Calculated properties

According to DFT-r2SCAN, SrP4O11 (P1) has a formation energy from the elements of -2.44 eV atom⁻¹.
According to DFT-r2SCAN, Na₂BaO₃ (P6₃mc) has a calculated band gap of 2.96 eV.
According to r2SCAN+U, PdCoRb₂F₆ (Fm-3m) has a mass density of 4.95 g/cm³.
In the lab, unstrained ZnS (sphalerite, F-43m) shows a band gap of 3.6 eV. At the GW (G₀W₀@PBE) level, zincblende zinc sulfide (+2.4% biaxial strain parallel to (001)) shows a calculated band gap of 3.17 eV.
According to DFT-HSE06, RbKSn2 (C2/c) has a calculated band gap of 1.21 eV.
According to DFT-r2SCAN, BeUSi (P6₃/mmc) has a mean atomic volume of 17.6 Å^3/atom.
According to r2SCAN+U, a neutral O vacancy in Sr2MnZrO6 (Fm-3m) (O-rich) has a ΔEf of 4.38 eV.
According to r2SCAN+rVV10, La2FeO2Cl4 (P-4m2) has an incompressibility of 48 GPa.
Experiment gives RhO2 (P42/mnm) a resistivity of 80 μΩ cm (film, 295 K). According to DFT-PBEsol, rutile-type rhodium dioxide has a bulk resistivity at room temperature of 10.2 uOhm cm.
According to DFT (LDA), PbMgSe₂ (P4/mmm) has a mean atomic volume of 24.2 Å^3/atom.
At the DFT-PBEsol level, SnHg₂Mg₃ (Pmma) (wavelength: 250, thickness: 10) shows a minimum principal-axis plasma energy ħω_p,min of 7.15 eV, a ratio of the second-largest to the largest principal plasma energy of 0.83, a reflectance (250 nm) of 80 %, a plasmonic quality factor −ε1/ε2 at 250 nm of 3.09, a CIE 1976 lightness (L*) of 88 and a redness (a*) of 7.
According to r2SCAN+rVV10, BiSbO₂I₂ (P4mm) has a mass density of 7.18 g/cm³, an energy above the convex hull of competing phases of 51 meV/atom and an E_coh per atom of 3.33 eV atom⁻¹.
Experiment gives Mo3Si (Pm-3n) a formation enthalpy of -125.2 kJ/mol, or -0.3244 eV/atom (single crystal, 298 K). According to DFT-r2SCAN, A15 trimolybdenum silicide has a formation energy from the elements of -0.33 eV atom⁻¹.
At the DFT-r2SCAN level, Mn₂Ca₅Na₄Te₉ (I4/mmm) shows a formation energy from the elements of -1.39 eV atom⁻¹.
According to DFT-PBE, CeIrCuGe2 (P4/nmm) has a mean atomic volume of 18.3 Å^3/atom.
At the r2SCAN+rVV10 level, LiBO2 (I-42d) shows an incompressibility of 175 GPa.
According to r2SCAN+D4, MoTeS (P2₁/m) (species: Te, start: crystal) (remark: the crystal is unstable) has a reaction energy for loss of solid Te of 0.19 eV per Te atom.
At the DFT-PBEsol level, B2 CuPd (+1% [110] uniaxial strain) shows a lowest zone-center optical phonon frequency (negative if imaginary) of 218.5 cm-1, an EPC constant λ of 0.116 and an electronic mean free path ℓ at 300 K of 27.21 nm.
According to DFT-r2SCAN, CoFe₃Lu₂ (P6₃/mmc) has a mean atomic volume of 15.6 Å^3/atom.
According to DFT-r2SCAN, ZnCaNCl (P6₃mc) has a magnetization M of 0.00 Bohr magnetons per atom.
According to DFT-PBEsol, B11 ZrAg (P4/nmm) (at 12 GPa) has a bulk resistivity at room temperature of 11.9 uOhm cm.
At the DFT-PBE level, SnSiO₄ (Cmmm) shows a mean atomic volume of 10.2 Å^3/atom.
Experimentally, AgTlTe (Pnma) has a formation enthalpy of -63.6 kJ/mol (298 K, EMF). At the DFT-PBEsol level, AgTlTe (Pnma) shows a formation energy from the elements of -0.17 eV atom⁻¹.
At the DFT-HSE06 level, MgAg₂Se₂ (P-42m) shows a calculated Eg (direct) of 1.23 eV.
According to DFT-PBEsol, Al5P2As3 (R3m) has a lowest zone-center optical phonon frequency (negative if imaginary) of 53.39 cm-1.
According to DFT-r2SCAN, ScYLa (R3m) has a formation energy from the elements of 0.07 eV atom⁻¹.
According to r2SCAN+rVV10, Sn₂ZnBaS₆ (P1) has a mass density of 4.18 g/cm³, an energy above the convex hull of competing phases of 61 meV/atom and an E_coh per atom of 3.91 eV atom⁻¹.
Experimentally, SiP2 (Pa-3) has a volume of 15.28 Å³/atom (diffraction). According to DFT-r2SCAN, orthorhombic silicon diphosphide (Pbam) has a mean atomic volume of 22.0 Å^3/atom.
According to r2SCAN+rVV10, SnHgI₂ (P-3m1) has a mass density of 5.02 g/cm³, an energy above the convex hull of competing phases of 268 meV/atom and an E_coh per atom of 1.90 eV atom⁻¹.
According to PET-OMat-S+D3(BJ) (machine-learned potential), zinc-blende InP (F-43m) (-1% uniaxial strain along [111]) has a lowest zone-center optical phonon frequency (negative if imaginary) of 298.0 cm-1.
According to DFT-r2SCAN, Na5Au3 (I4/mcm) has a mass density of 6.36 g/cm³, an E_coh per atom of 2.24 eV atom⁻¹ and a total density of states (TDOS) at EF of 0.29 per eV per atom.
According to r2SCAN+D4, GaBrCl (C2/m) has a calculated Eg (direct) of 3.39 eV.